Computed values

Compound	Space group	Case	Theory	Remark	Result	experiment
IrIn3	P42/mnm	-	r²SCAN	-	V/N 22.5 Å3/atom	-
B2AlN3	No. 119	-	GGA-PBEsol	-	B0 302 GPa	-
Na5As2H	Amm2	-	r²SCAN	-	V/N 24.0 Å3/atom	-
CsCl-type cobalt aluminide	-	-	r²SCAN	-	B0 198 GPa	bulk modulus 162 GPa
half-Heusler ZrCoSb	No. 216	-	PET-OMat-S (machine-learned potential)	-	directionally averaged lattice thermal conductivity κL at 300 K 20.82 W/m·K; average lattice thermal conductivity of the isotopically pure crystal at 300 K 22.02 W/m·K	thermal conductivity 21 W/(m K) (half-Heusler, 298 K)
Nb Σ3(112) with two C	-	-	PBE	-	γGB -0.239 J/m²; grain-boundary segregation energy E_seg -0.390 eV per solute; embrittlement potency -0.527 eV per solute	-
NbCoB2	No. 62	-	r2SCAN+rVV10	-	V/N 9.4 Å3/atom	volume 9.72 Å³/atom (diffraction)
Ba2PI	No. 164	-	r2SCAN+rVV10	-	V/N 39.6 Å3/atom	-
Ta2WN3	P-6	-	r²SCAN	-	softest optical mode frequency at q = 0 (negative if unstable) 138.3 cm^-1	-
Co3Si	No. 225	double counting: fixed, kelvin: 600	PBEsol+DMFT at 600 K with a fixed double counting	-	spectral weight on magnetic ions normalised to the total at the poorer edge of the DMFT energy gap, assigned 0 if there is no gap or a broad band sets it 0.0 %	-
Ba7HfSn6O21	P4/mmm	-	HSE	-	net spin moment 0.00 μB/atom	-
BaPdSb	P-6m2	-	GGA-PBEsol	-	logarithmic average phonon frequency ω_log 8.2 meV; λL (clean limit) 59 nm; intrinsic coherence length ξ0 733 nm; λep⟨(ħω)²⟩ 52 meV²	-
hollandite titania	-	-	r²SCAN	-	density 3.45 g cm⁻³; E_compound − E_competing phases 65 meV atom⁻¹; cohesive energy Ec 6.72 eV atom⁻¹	density 3.46 g/cm³ (hollandite TiO2(H)); TiO2 (phase not stated): cohesive energy 1913 kJ/mol (enthalpy of atomisation at 298.15 K)
BaLaSbO4	No. 107	-	HSE	-	calculated smallest direct gap 2.44 eV	-
SrBe3O4	No. 190	-	HSE	-	calculated energy gap 5.74 eV	-
La2TeBr2	No. 164	-	r2SCAN+rVV10	-	density 5.49 g cm⁻³; E_compound − E_competing phases 35 meV atom⁻¹; cohesive energy Ec 4.73 eV atom⁻¹; DOS at EF 0.46 per eV per atom	-
WCr2Si6 (001)	No. 21	film thickness 19.2 Å	GGA-PBEsol	doubtful	average nearest-neighbor distance 2.440 Å; film thickness (nucleus to nucleus) 17.27 Å; shortest nearest-neighbor distance 2.339 Å	-
CsYI3	No. 194	-	r2SCAN+rVV10	-	net spin moment 0.00 μB/atom	-
CuAsTe2	No. 8	-	HSE	-	calculated energy gap 0.08 eV	-
Sr2CrSbO6	No. 12	-	r²SCAN	-	V/N 12.2 Å3/atom	-
sodium thioantimonate (Na3SbS4)	No. 161	-	r²SCAN	-	V/N 23.8 Å3/atom	Na3SbS4 (P-421c): volume 23.39 Å³/atom (diffraction)
K2SnP2	Ibam	-	GGA-PBE	-	calculated smallest direct gap 1.45 eV	-
KTh2AsSe3	No. 9	-	r²SCAN	-	V/N 26.6 Å3/atom	-
Ca2Pd3Ge	No. 166	-	r²SCAN	-	formation energy -0.81 eV atom⁻¹	-
LiCoAs	No. 129	-	r2SCAN+rVV10	-	formation energy -0.46 eV atom⁻¹	-
HfTiGe2	P4/mmm	-	RPBE	-	density of states within about 0.2 eV of the Fermi energy 0.278 states/eV per atom; mean magnitude of the group velocity on the Fermi surface 3.663 10⁵ m/s	-
LiRh2O4	No. 227	-	r²SCAN	-	formation energy -1.23 eV atom⁻¹	-
Ti2CS MAX phase	-	pressurized to 2.5 GPa	PET-OMat-S (machine-learned potential)	-	V/N 12.3 Å3/atom	Ti2CS (P63/mmc) at ambient pressure: volume 12.49 Å³/atom (diffraction)
AgRuF7	No. 74	-	r2SCAN+rVV10	-	maximum atomic magnetic moment μ_max 1.55 μ_B; saturation magnetic polarisation Js 0.00 T; E(lowest non-FM order) − E(FM) -79 meV per magnetic atom	-
LiCu2VS4	No. 111	temperature: 300	Boltzmann equation in r2SCAN	-	lattice thermal conductivity (κxx + κyy + κzz)/3 at 300 K (r2SCAN, BTE) 5.73 W/m·K; r2SCAN BTE mode-averaged phonon linewidth normalized by frequency at 300 K 2.4 %; ratio of coherence conductivity κc to total lattice thermal conductivity κL at 300 K (BTE with the r2SCAN functional) 3 %	-
Pt2In6Te	I4/mmm	wavelength: 800, thickness: 10	PBE, for the best-conducting or the mean polarisation	-	lowest plasmon energy ħω_p (highest-conductivity or averaged polarization) 11.92 eV	-
BiSbSeTe2	No. 160	2D sheet, 3-layer	PET-OMAD-S+D3(BJ) (machine-learned potential)	-	cleavage energy 0.71 J/m²	-